[DFT-HSE06] Gd₂NpN₄ [No. 55]: computed band gap = 2.2 eV
[DFT-HSE06] C₆H₁₁BrN₂O [No. 2]: computed band gap = 3.9 eV
[DFT-HSE06] CsNaCd₂Sb₂ [No. 164]: computed band gap = 0.4 eV
[r2SCAN0] K4Na2AsBi [P-6m2]: computed band gap = 1.3 eV
[DFT-r2SCAN] Rb₂SeOF₄ [No. 63]: computed band gap = 5.7 eV
[B3LYP] ordered CdTe₀.₂₅Se₀.₇₅ [No. 215]: computed band gap = 1.4 eV
[DFT-r2SCAN] YWN2 [Pnma]: computed band gap = 0.0 eV
[r2SCAN+rVV10] CsScGeBr₆ [No. 149]: computed band gap = 3.0 eV
[DFT-HSE06] CsRb₂CdBr₅ [No. 140]: computed band gap = 4.1 eV
[DFT-HSE06] Sr3MnO4 [Pca21]: computed band gap = 2.5 eV
[WC] Sr2CoZnO2S2 [P3m1] (remark: doubtful: the gap is so narrow that the bands may be crossed or inverted): computed band gap = 0.1 eV
[DFT-HSE06] In4AsP3 [Amm2]: computed band gap = 1.1 eV
[DFT-HSE06] RbCuO [I4/mmm]: computed band gap = 2.8 eV
[WC] Fe₃Al₂Pb [No. 164]: computed band gap = 0.0 eV
[DFT-PBEsol] Bi₂S₃ [No. 159]: computed band gap = 0.5 eV; vs measured: Bi2S3 (Pnma): band gap = 1.3 eV (direct)
[optPBE-vdW] TaHf₂C₂ [No. 166], on the lattice of TaV2C2: computed band gap = 0.0 eV
[DFT-HSE06] BePbHgSe₃ [No. 8], on the lattice of BeCdHgSe3: computed band gap = 1.5 eV
[DFT-HSE06] Li₄Sc₃USe₈ [No. 166]: computed band gap = 0.3 eV
[DFT-HSE06] Cs₂Mg₂SnTe₄ [No. 12]: computed band gap = 1.7 eV
[DFT-HSE06] delta-WN [P-6m2], +1.8% shear strain between [1-100] and [11-20]: computed band gap = 0.0 eV
[DFT-HSE06] Ni₂Sn₃ [No. 167]: computed band gap = 0.0 eV
[SG4] PdZn7 [Fm-3m]: computed band gap = 0.0 eV
[DFT-HSE06] Ba₂CrNbS₅O [No. 107] (remark: not the ground state; doubtful: it relaxed to a cell whose proportions differ from the given one's by over 8%): computed band gap = 0.5 eV
[DFT-HSE06] rutile GeO₂: computed band gap = 3.7 eV; vs measured: band gap = 4.68 eV (rutile, 10 K, optical absorption)